Calculated properties

r²SCAN+rVV10 run on Y6As3TeSe2 [C2/m] finished: energy above hull = 17 meV/atom, cohesive energy = 5.51 eV/atom, states at Fermi level = 0.35 per eV per atom, unenhanced Sommerfeld coefficient = 9.8 mJ/(mol K²), density = 5.78 g/cm³, formation energy with spin-orbit coupling = -1.915 eV/atom
r2SCAN meta-GGA run on Mg2IrAl [P63/mmc] finished: energy above hull = 0.0 meV/atom, cohesive energy = 4.10 eV/atom, states at Fermi level = 0.58 per eV per atom, unenhanced Sommerfeld coefficient = 5.48 mJ/(mol K²), density = 6.39 g/cm³, formation energy with spin-orbit coupling = -0.557 eV/atom
r2SCAN meta-GGA run on La2YCo [Pnma] finished: energy above hull = 68 meV/atom, cohesive energy = 4.17 eV/atom, states at Fermi level = 0.95 per eV per atom, unenhanced Sommerfeld coefficient = 8.96 mJ/(mol K²), density = 6.11 g/cm³
r2SCAN meta-GGA run on Y4AuSeS2 [P2/m] finished: energy above hull = 35 meV/atom, cohesive energy = 5.39 eV/atom, states at Fermi level = 0.56 per eV per atom, unenhanced Sommerfeld coefficient = 10.48 mJ/(mol K²), density = 6.26 g/cm³, formation energy with spin-orbit coupling = -1.868 eV/atom
r2SCAN meta-GGA run on Fe4ZnAl [Cmcm] finished: energy above hull = 36 meV/atom, cohesive energy = 4.05 eV/atom, states at Fermi level = 0.43 per eV per atom, unenhanced Sommerfeld coefficient = 6.00 mJ/(mol K²), density = 7.09 g/cm³
r2SCAN meta-GGA run on ZrCuSiAs [P4/nmm] finished: energy above hull = 14 meV/atom, cohesive energy = 4.96 eV/atom, states at Fermi level = 0.15 per eV per atom, unenhanced Sommerfeld coefficient = 1.40 mJ/(mol K²), density = 6.62 g/cm³
r2SCAN meta-GGA run on HfWSi [Pnma] finished: energy above hull = 0.0 meV/atom, cohesive energy = 6.99 eV/atom, states at Fermi level = 0.36 per eV per atom, unenhanced Sommerfeld coefficient = 2.52 mJ/(mol K²), density = 13.15 g/cm³, formation energy with spin-orbit coupling = -0.655 eV/atom
r2SCAN meta-GGA run on Zr3Rh2IrZn3 [P-62m] finished: energy above hull = 97 meV/atom, cohesive energy = 5.05 eV/atom, states at Fermi level = 0.69 per eV per atom, unenhanced Sommerfeld coefficient = 14.58 mJ/(mol K²), density = 9.50 g/cm³, formation energy with spin-orbit coupling = -0.661 eV/atom
r2SCAN meta-GGA run on Gd3B2N4 [Immm] finished: energy above hull = 4 meV/atom, cohesive energy = 6.40 eV/atom, states at Fermi level = 0.11 per eV per atom, unenhanced Sommerfeld coefficient = 2.25 mJ/(mol K²), density = 8.19 g/cm³
r2SCAN meta-GGA run on Ba2Pt4GaGe3 [P-4m2] finished: energy above hull = 52 meV/atom, cohesive energy = 4.95 eV/atom, states at Fermi level = 0.58 per eV per atom, unenhanced Sommerfeld coefficient = 13.6 mJ/(mol K²), density = 10.65 g/cm³, formation energy with spin-orbit coupling = -0.796 eV/atom
r²SCAN+rVV10 run on Y6SiTe5 [C2/m] finished: energy above hull = 0.0 meV/atom, cohesive energy = 5.15 eV/atom, states at Fermi level = 0.48 per eV per atom, unenhanced Sommerfeld coefficient = 13.6 mJ/(mol K²), density = 5.83 g/cm³, formation energy with spin-orbit coupling = -1.531 eV/atom
r2SCAN meta-GGA run on Sc6P5S [C2/m] finished: energy above hull = 0.0 meV/atom, cohesive energy = 5.48 eV/atom, states at Fermi level = 0.17 per eV per atom, unenhanced Sommerfeld coefficient = 4.8 mJ/(mol K²), density = 3.39 g/cm³
r2SCAN meta-GGA run on YTiP [P4/nmm] finished: energy above hull = 20 meV/atom, cohesive energy = 5.29 eV/atom, states at Fermi level = 0.52 per eV per atom, unenhanced Sommerfeld coefficient = 3.72 mJ/(mol K²), density = 4.90 g/cm³
r²SCAN+rVV10 run on Cs2TlTeSe [P21/m] finished: energy above hull = 29 meV/atom, cohesive energy = 2.81 eV/atom, states at Fermi level = 0.13 per eV per atom, unenhanced Sommerfeld coefficient = 1.60 mJ/(mol K²), density = 5.40 g/cm³, formation energy with spin-orbit coupling = -0.982 eV/atom
r2SCAN meta-GGA run on ruthenium dioxide (RuO2) [P21/c] finished: energy above hull = 42 meV/atom, cohesive energy = 5.14 eV/atom, states at Fermi level = 0.24 per eV per atom, unenhanced Sommerfeld coefficient = 1.68 mJ/(mol K²), density = 7.24 g/cm³; vs experimental value: RuO2 (P42/mnm): cohesive energy = 5.02 eV per atom (heats of formation), Sommerfeld coefficient = 5.13 mJ/(mol K²) (from 1.1 to 10 K, from the heat capacity, on a single crystal); RuO2 (tetragonal, P42/mnm): density = 7.05 g/cm³ (298 K)
r2SCAN meta-GGA run on Zr3Fe8Sn [R3m] finished: energy above hull = 36 meV/atom, cohesive energy = 4.99 eV/atom, states at Fermi level = 0.37 per eV per atom, unenhanced Sommerfeld coefficient = 10.3 mJ/(mol K²), density = 7.84 g/cm³, formation energy with spin-orbit coupling = -0.183 eV/atom